Computed values

Within DFT (r2SCAN), Li₃CrMnP₂ (Pccm) is found to have a volume per atom of 14.2 Å³/atom.

Within DFT-PBE, PtS (P42/mmc) (-2% biaxial strain in the (001) plane) is found to have a volume per atom of 18.6 Å³/atom. Measurements on unstrained PtS (P42/mmc) find a volume of 18.36 Å³/atom (diffraction).

Within PET-MAD-S 1.6 (machine-learned potential), cubic CaF₂ (at 10 GPa) is found to have a volume per atom of 12.3 Å³/atom. In experiments on CaF2 (Fm-3m) at ambient pressure, the volume is 13.59 Å³/atom (298 K, diffraction).

Within MACE-MPA-0 (machine-learned potential), Ba2N (R-3m) is found to have a volume per atom of 35.9 Å³/atom. In experiments on it, the volume is 35.03 Å³/atom (293 K, diffraction).

Within r2SCAN+D4, Ca₃La (Pm-3m) is found to have a volume per atom of 42.3 Å³/atom.

SnMoSe₄ (P-6m2) (+0.75% biaxial strain in the (0001) plane) was studied in DFT (LDA), where its volume per atom equals 21.7 Å³/atom.

Within DFT-PBEsol, TiMo2 (P-3m1) is found to have a volume per atom of 15.3 Å³/atom.

Within PET-OMAD-S (machine-learned potential), rock salt TaC (Fm-3m) (-0.8% biaxial strain in the (001) plane) is found to have a volume per atom of 10.8 Å³/atom. As measured, unstrained TaC (Fm-3m) has a volume of 11.04 Å³/atom (diffraction).

Si2GeSn (P-4m2) was studied in GFN1-xTB (tight binding), where its volume per atom equals 24.9 Å³/atom.

tr3-CaSi₂ (+1.2% uniaxial strain along [1-100]) was studied in PET-OMat-S (machine-learned potential), where its volume per atom equals 22.8 Å³/atom. Experiment gives unstrained CaSi2 (P-3m1) a volume of 22.25 Å³/atom (diffraction).

Within r2SCAN+rVV10, Cs2ZrI4Cl2 (I4/mmm) is found to have a volume per atom of 39.8 Å³/atom.

omega-phase Ti (-1% biaxial strain in the (0001) plane) was studied in DFT-PBEsol, where its volume per atom equals 16.2 Å³/atom. As measured, unstrained Ti (P63/mmc) has a volume of 17.66 Å³/atom (diffraction).

Within DFT (r2SCAN), Zn₃H₄Te₃ (R-3c) is found to have a volume per atom of 21.7 Å³/atom.

Within DFT (r2SCAN), Ba₂Sr₅I₁₂ (P-3m1) is found to have a volume per atom of 50.7 Å³/atom.

Within DFT (r2SCAN), NiBe9 (R3m) (no spin) is found to have a volume per atom of 8.2 Å³/atom.

Within DFT-PBEsol, zinc-blende GaAs (F-43m) is found to have a volume per atom of 23.0 Å³/atom. Experiment gives it a volume of 22.59 Å³/atom (diffraction).